First-principles data

Task: estimate the r2SCAN+U+rVV10 result for Ba2CuCl6 (P21/c).
Answer: calculated band gap 1.53 eV

Q: What does r²SCAN give for Rb3NiO2 (P41212)?
A: The calculated band gap is 0.75 eV.

Q: What does HSE give for CsAg2CrCl8 (P-1)?
A: The calculated band gap is 1.43 eV.

Q: What does HSE give for SrPd2F8 (C2/m)?
A: The calculated band gap is 3.24 eV.

Task: estimate the GGA-PBEsol result for BaPbAu2As2 (P-3m1) (+1.6% biaxial strain in the (11-20) plane).
Answer: calculated band gap 0.00 eV

Q: What does r2SCAN0 give for BiSbS2Te (Cm)?
A: The calculated band gap is 1.38 eV.

Q: What does HSE give for K3Tm(PO4)2 (P21/m) (remark: 4f levels left out)?
A: The calculated band gap is 7.09 eV.

Q: What does HSE give for Cs2LiGaF6 (P-3m1)?
A: The calculated band gap is 8.81 eV.

Task: estimate the HSE result for RbNdS2 (R-3m) (remark: 4f levels left out).
Answer: calculated band gap 3.12 eV

Task: estimate the GW (G₀W₀@r2SCAN) result for BaSbF5 (Pbcm).
Answer: calculated band gap 8.02 eV

Q: What does HSE give for CsRbZn8Sb2Te6O32 (P2)?
A: The calculated band gap is 2.78 eV.

Task: estimate the HSE result for brannerite-type zinc metavanadate.
Answer: calculated band gap 3.82 eV
In experiments on ZnV2O6 (C2/m), the band gap is 2.09 eV (powder, diffuse reflectance).

Task: estimate the HSE result for Bi3SeBr7 (P3m1).
Answer: calculated band gap 2.89 eV

Q: What does HISS give for AlInGa2Sb3As (Cm)?
A: The calculated band gap is 1.00 eV.

Q: What does r2SCANh give for TiSnS2Se2 (C2)?
A: The calculated band gap is 1.50 eV.

Task: estimate the GGA-PBEsol result for ordered Sn0.5Ge0.25Si0.25 (R-3m) (+2.4% biaxial strain in the (11-20) plane).
Answer: calculated band gap 0.00 eV

Q: What does HSE give for Zn6PdO8 (Fm-3m)?
A: The calculated band gap is 3.00 eV.

Q: What does HSE give for BaSnV2O8 (P-3m1) (on the lattice of BaTiV2O8)?
A: The calculated band gap is 4.95 eV.

Q: What does HSE give for K2UO3S (Immm)?
A: The calculated band gap is 3.12 eV.

Task: estimate the r2SCAN+U result for Rb3Mg2PuCl9 (P-3m1).
Answer: calculated band gap 0.72 eV

Task: estimate the HSE result for BiGa2O2(AsO4) (C2/c).
Answer: calculated band gap 3.44 eV

Q: What does vdW-DF-cx give for TlSe-type InGaTe2 (I4/mcm)?
A: The calculated band gap is 0.00 eV.

Q: What does HSE give for Cs2PdBrCl3 (Amm2)?
A: The calculated band gap is 3.09 eV.

Q: What does HSE give for C14H10Au2CuN6 (P21/c)?
A: The calculated band gap is 3.96 eV.